Simulation summary

| crystal | symmetry | case | functional | remark | average electron effective mass [m0] | experiment |
|---|---|---|---|---|---|---|
| cubic Ga3BP4 | P-43m | - | r²SCAN+D3(BJ) | - | 0.27 | - |
| NaNO2 | Imm2 | +0.5% biaxial strain in the (010) plane | GLLB-SC | - | 2.42 | - |
| antifluorite Li2O | - | (001) plane strained biaxially by +1% | mBJ | - | 0.79 | - |
| CdZn2SSe2 | I-4m2 | - | optB88-vdW | - | 0.10 | - |
| rhombohedral InGaN2 | R-3m | - | LAK | - | 0.27 | - |
| cubic Cu2O | Pn-3m | biaxially strained by -1.5% in the (001) plane, cell otherwise fixed | rev-vdW-DF2 | - | 0.95 | unstrained Cu2O (cuprite, Pn-3m): electron mass = 1 m_e (single crystal, 1.2 K, magneto-absorption up to 32 T with exciton level fit) |
| monoclinic GaAl3N4 | Pm | - | r2SCAN | - | 0.30 | - |
| cubic Cd3PbF8 | Pm-3m | - | PBEsol | - | 1.99 | - |
| monoclinic SnPbGe2Se4 | Pm | - | LDA | doubtful: the gap is so narrow that the bands may be inverted | 0.21 | - |
| rhombohedral BePdF6 | R-3 | - | LDA | doubtful | 3.61 | - |
| cubic BN | F-43m | (001) plane strained biaxially by +1% | LDA | - | 0.39 | - |
| BeBrCl | Pbam | -3% uniaxial strain along [001] | PBE+D3(BJ) | - | 0.59 | - |